r²SCAN+rVV10 run on aluminium antimonide (Pnnm) finished: ΔEf = -0.15 eV per atom [lab value: AlSb (F-43m): formation enthalpy = -50.4 kJ/mol, or -0.2612 eV/atom (298 K, tabulated standard enthalpy)]
r2SCAN run on YbCdP2O7 (P-1) finished: ΔEf = -2.54 eV per atom
r²SCAN+rVV10 run on Ca3Sn4Te8 (C2/m) finished: ΔEf = -0.87 eV per atom
r2SCAN run on ZrTi2Ni3PdAs4 (Pm) finished: ΔEf = -0.78 eV per atom